Calculated properties

[DFT-PBE] hexagonal diamond Si: bulk modulus = 89 GPa [measured: Si (diamond, Fd-3m): bulk modulus 99 GPa]
[DFT-r2SCAN] D03 Fe3Co (space group Fm-3m): bulk modulus = 202 GPa
[PET-OMAD-S (machine-learned potential)] ordered Ge0.25Sn0.375Si0.375 (space group R3m): bulk modulus = 59 GPa
[DFT-r2SCAN] CuNi3O4 (space group Pm-3m): bulk modulus = 216 GPa
[PET-OMAD-S (machine-learned potential)] γ''-NbNi3 (space group I4/mmm): bulk modulus = 211 GPa
[PET-OMAD-S (machine-learned potential)] In2GaP3 (space group I-4m2): bulk modulus = 69 GPa
[DFT-r2SCAN] V4WGaC4 (space group P-6m2): bulk modulus = 260 GPa
[PET-OMAD-S (machine-learned potential)] Ga4P3N (space group P-43m): bulk modulus = 95 GPa
[PET-OMAD-S (machine-learned potential)] Pd2Se2TeS (space group P21): bulk modulus = 39 GPa
[PET-OMAD-S (machine-learned potential)] zinc-blende InSb (space group F-43m), at p = 2 GPa: bulk modulus = 47 GPa [measured: InSb (F-43m) at ambient pressure: bulk modulus 46.6 GPa (300 K, from measured elastic constants)]
[DFT-r2SCAN] pyrite-type PtBi2 (space group Pa-3): bulk modulus = 92 GPa
[PET-OMat-S (machine-learned potential)] TiTaW2 (space group P4mm): bulk modulus = 198 GPa
[SevenNet-l3i5 (machine-learned potential)] MgZnAl4Se8 (space group F-43m): bulk modulus = 67 GPa
[DFT-PBEsol] B2 MgAg, at p = 10 GPa: bulk modulus = 117 GPa [measured: MgAg (beta', Pm-3m) at ambient pressure: bulk modulus 64.8 GPa (single crystal, 350 K, from single-crystal elastic constants)]
[SevenNet-0 (machine-learned potential)] TaCoNiAl (space group P4mm): bulk modulus = 181 GPa
[DFT-r2SCAN] CsNbTeO6 (space group Imma): bulk modulus = 129 GPa
[DFT-PBEsol] Nb (space group Im-3m): bulk modulus = 185 GPa [measured: bulk modulus 171 GPa (isothermal, diamond anvil cell XRD)]
[DFT-PBEsol] Ni (space group Fm-3m): bulk modulus = 228 GPa [measured: bulk modulus 183 GPa (polycrystal, 293 K)]
[DFT-PBEsol] ordered Ga0.5Al0.5P (space group P-4m2), +1.2% (110) biaxial strain: bulk modulus = 82 GPa
[r2SCAN+rVV10] TlBi2O4I (space group P4/mmm): bulk modulus = 74 GPa
[r2SCAN+rVV10] Rb2CaSnPo4 (space group P2/m): bulk modulus = 24 GPa
[DFT-r2SCAN] TiMoB8 (space group Pmmm): bulk modulus = 256 GPa
[DFT-PBE] NiAs-type IrSn: bulk modulus = 155 GPa
[DFT-r2SCAN] Sc2RuAu (space group Fm-3m): bulk modulus = 137 GPa
[DFT-PBEsol] KNaCl2 (space group P4/mmm): bulk modulus = 22 GPa
[DFT-PBEsol] bcc Mo: bulk modulus = 281 GPa [measured: bulk modulus 272.5 GPa (bcc)]
[PET-OMAD-S (machine-learned potential)] HfMoN2 (space group P-6m2): bulk modulus = 285 GPa
[DFT-r2SCAN] aragonite-type LaBO3: bulk modulus = 113 GPa
[DFT-r2SCAN] Li4NiN2 (space group Immm): bulk modulus = 52 GPa
[DFT-r2SCAN] YFeSi (space group P4/nmm), NSP calculation: bulk modulus = 101 GPa
[DFT-PBE] NiMnF6 (space group Fm-3m): bulk modulus = 92 GPa
[PET-OMat-S (machine-learned potential)] rock-salt YAs (space group Fm-3m): bulk modulus = 74 GPa